CrB2H24C6N2 (C2/c, 140 atoms per cell, diffraction) by measurement -> unit-cell volume 1177 Å³, or 8.41 Å³ per atom